Calculated properties

Compound & Space group & Case & experiment & Functional & Remark & Result \\
\hline
ZrSnS2Te2 & P3m1 & - & - & r²SCAN+D3(BJ)+SOC & - & energy of formation -0.87 eV/atom \\
Mn$_2$Ta$_2$O$_7$ & C2/m & - & - & r²SCAN & not the ground state & energy of formation -2.66 eV/atom \\
tetragonal perovskite SRO & I4/mcm & -0.5% biaxial strain in the (110) plane & unstrained SrRuO3 (Pnma): volume 12.08 Å³/atom (diffraction) & PBEsol & - & volume 11.8 Å³/atom \\
CaZnPF & P4/nmm & - & - & r²SCAN shifted to the HSE06 gap & - & refractive index at long wavelengths 2.61; electronic permittivity 6.79; refractive index at 589 nm 2.81; birefringence at long wavelengths 0.198; birefringence at 589 nm 0.278; onset of direct absorption at 1 per μm 3.35 eV \\
hexagonal perovskite Ba$_5$Ta$_4$O$_{15}$ & - & C incorporated on the O sublattice, site 3e at 0.5 0 0 & - & HSE06 & further charges may be stable & transition level above valence band (+4/+2) 2.11 eV; transition level below conduction band (+4/+2) 2.42 eV; transition level above valence band (+2/0) 2.27 eV; transition level below conduction band (+2/0) 2.26 eV; transition level above valence band (0/-2) 2.62 eV; transition level below conduction band (0/-2) 1.90 eV \\
YAl2 & I41/amd & (112) surface & - & r²SCAN & - & work function 4.13 eV \\
1T-PtSe2 & P-3m1 & - & - & r²SCAN + SOC & The undoped crystal's own electrons and holes change the coefficient by 10 μV/K or more up to 10²⁰ per cm³ at 300 K, up to 10²⁰ at 600 K and up to 10²¹ at 900 K, and the second set's often at heavier doping and lower temperature too. Those values, of which some even have their sign reversed, hang on the overlap, and on giving electrons and holes the same relaxation time. r2SCAN can close a real gap. HSE06 gives these bands no gap & undoped conductivity over relaxation time (a, 300 K) 12 ×10¹⁸ per Ω m s; undoped conductivity over relaxation time (a, 600 K) 19 ×10¹⁸ per Ω m s; undoped conductivity over relaxation time (a, 900 K) 30 ×10¹⁸ per Ω m s; undoped conductivity over relaxation time (c, 300 K) 18 ×10¹⁸ per Ω m s; undoped conductivity over relaxation time (c, 600 K) 25 ×10¹⁸ per Ω m s; undoped conductivity over relaxation time (c, 900 K) 36 ×10¹⁸ per Ω m s \\
C$_{24}$H$_{16}$S$_2$ & P2$_1$ & at 1 GPa & C24H16S2 (P21): a = 11.686, b = 7.737, c = 10.674 Å (single crystal, 293 K, single-crystal X-ray diffraction, on the paper's own axes) & rVV10 & - & lattice constant a 10.41 Å; lattice constant b 7.281 Å; lattice constant c 11.27 Å; density 1.548 g/cm³; mean distance to the nearest neighbour 1.210 Å; shortest distance from S to its first shell of neighbours 1.743 Å \\
BeVF5 & C2/c & - & - & r²SCAN+U & - & net moment 0.29 μB/atom \\
TlYIn$_2$Br$_6$ & R3 & - & - & r²SCAN+rVV10 & - & nearest neighbours (Y–Br) 2.78 Å; nearest neighbours (Tl–Br) 3.18 Å; nearest neighbours (In–Br) 3.19 Å \\
C21H30CuF6Sb & R3 & - & - & r²SCAN+rVV10 & - & hole mass (in the ab plane) 7.0 m_e; hole mass (along c) 15 m_e \\
Na2Li2NiTeO6 & C2 & - & - & r²SCAN+U & - & energy of formation -1.77 eV/atom \\
Ag$_2$MnAsS$_4$ & I$\bar{4}$ & - & - & r²SCAN & has imaginary modes; without LO-TO splitting & top optical phonon 297 cm-1 \\
amorphous Ti$_{0.83}$Ta$_{0.17}$O$_{2.08}$ & - & - & - & r²SCAN+rVV10 & a learned potential made the glass & Cahill-Pohl minimum thermal conductivity at 300 K 1.1 W/(m K); Cahill-Pohl minimum thermal conductivity at high temperature 1.2 W/(m K); longitudinal speed of sound 5.63 km/s; transverse speed of sound 2.92 km/s \\
K2Hf2O5 & Pnna & at 300 K & - & r²SCAN & - & median free path (heat carriers) 19 nm; median speed (heat carriers) 2.4 km/s; median lifetime (heat carriers) 6.1 ps \\
Ti$_3$N$_2$ & P$\bar{3}$m1 & - & - & r²SCAN & - & mean Bader basin volume (Ti) 11.2 Å³; mean Bader basin volume (N) 11.4 Å³ \\